Computed values

Task: estimate the r2SCAN result for RhOF (No. 31).
Answer: net magnetic moment 0.00 μB per atom

Task: estimate the PBEsol result for Fe3GaTe2 (P63/mmc) (remark: the magnetic order is undecided).
Answer: net magnetic moment 0.95 μB per atom
As measured, it has a saturation moment per atom of 0.8039 μB (hexagonal layered, 2 K, SQUID magnetometry).

Task: estimate the r2SCAN+rVV10 result for Pd₂CeSrSb₂ (No. 164).
Answer: net magnetic moment 0.13 μB per atom

Task: estimate the LDA result for RhCoZr₂ (No. 123).
Answer: net magnetic moment 0.00 μB per atom

Task: estimate the r2SCAN result for Sc₇CaO₈ (No. 225).
Answer: net magnetic moment 0.00 μB per atom

Q: What does r2SCAN+rVV10 give for PdMgTe (No. 215)?
A: The net magnetic moment is 0.00 μB per atom.

Q: What does r2SCAN give for Np₂CoNaS₄ (No. 63)?
A: The net magnetic moment is 0.00 μB per atom.

Task: estimate the HSE06 result for wurtzite AlN (No. 186).
Answer: net magnetic moment 0.00 μB per atom

Q: What does r2SCAN give for BaNi2(AsO4)2 (R-3)?
A: The net magnetic moment is 0.00 μB per atom.

Task: estimate the r2SCAN result for SnTi₃O (No. 221).
Answer: net magnetic moment 0.67 μB per atom

Q: What does r2SCAN+U give for TaCrO₄ (No. 65)?
A: The net magnetic moment is 0.00 μB per atom.

Task: estimate the r2SCAN result for TaRb₂SbO₆ (No. 225).
Answer: net magnetic moment 0.00 μB per atom